DFT results

r2SCAN meta-GGA run on LiRuIn₂ [No. 225] finished: volume = 16.9 Å³ per atom; vs experiment: volume 16.69 Å³/atom (diffraction)
r2SCAN linear response, mean field run on WBO₄ [No. 141], transition: Néel finished: mean-field Néel temperature by linear response = 224 K
r2SCAN meta-GGA run on K35F39 [P2/m] finished: calculated least direct gap = 1.86 eV
r2SCAN meta-GGA run on SnSbSeF₃ [No. 1] finished: calculated band gap = 2.35 eV